Task: estimate the DFT-HSE06 result for NiMo2W (space group R-3m, rhombohedral) (using the NbMo2Ni cell parameters).
Answer: density of electronic states g(E) within roughly 0.2 eV on either side of the Fermi level 0.673 states/eV per atom and Fermi velocity averaged over the Fermi surface 5.335 10⁵ m/s

Task: estimate the DFT-r2SCAN result for MoSi2-type PdTi2 (space group I4/mmm, tetragonal).
Answer: density of electronic states g(E) within roughly 0.2 eV on either side of the Fermi level 0.588 states/eV per atom, Fermi velocity averaged over the Fermi surface 4.472 10⁵ m/s, intraband plasma frequency ωp (isotropic average) 4.579 eV, ħω_p,ab 4.854 eV, unscreened plasma frequency along c 3.973 eV and direction-averaged resistivity scaling figure of merit (ρ0λ) 11.28 10⁻¹⁶ Ω m²

Q: What does DFT (LDA) give for B19 WIr (space group Pmma) (-1.5% biaxial strain in the (010) plane)?
A: The density of electronic states g(E) within roughly 0.2 eV on either side of the Fermi level is 0.600 states/eV per atom and the Fermi velocity averaged over the Fermi surface is 5.926 10⁵ m/s.

Q: What does MS1 give for gamma-CuTi (space group P4/nmm, tetragonal) (shear strain of +2.25% between the [001] and [100] directions)?
A: The density of electronic states g(E) within roughly 0.2 eV on either side of the Fermi level is 0.582 states/eV per atom and the Fermi velocity averaged over the Fermi surface is 3.771 10⁵ m/s.

Measurements on UGeS (P4/nmm) find an ordered moment of 1.26 μB (for U, 4 K, neutron powder diffraction).
Task: estimate the rVV10 result for UGeS (space group P4/nmm, tetragonal).
Answer: density of electronic states g(E) within roughly 0.2 eV on either side of the Fermi level 1.669 states/eV per atom, spin polarization near EF 78.22 % and largest atomic spin magnetic moment 2.105 Bohr magnetons

Q: What does HISS give for Cu3Au-type SnPt3 (shear strain of +1.8% between the [110] and [001] directions)?
A: The density of electronic states g(E) within roughly 0.2 eV on either side of the Fermi level is 0.216 states/eV per atom, the Fermi velocity averaged over the Fermi surface is 4.184 10⁵ m/s, the E_strained − E_unstrained is 1.602 meV per atom and the shearing stress (τ) is 1.768 GPa.

Task: estimate the DFT-PBEsol result for Ag4Pt2GaSi (space group P-6m2).
Answer: density of electronic states g(E) within roughly 0.2 eV on either side of the Fermi level 0.423 states/eV per atom, Voigt–Reuss–Hill shear modulus 29.46 GPa, E_VRH 82.53 GPa, C11 191.0 GPa, C12 157.1 GPa and C13 102.1 GPa

Task: estimate the BEEF-vdW result for TaZr2SiC4 (space group P3m1, trigonal).
Answer: density of electronic states g(E) within roughly 0.2 eV on either side of the Fermi level 0.395 states/eV per atom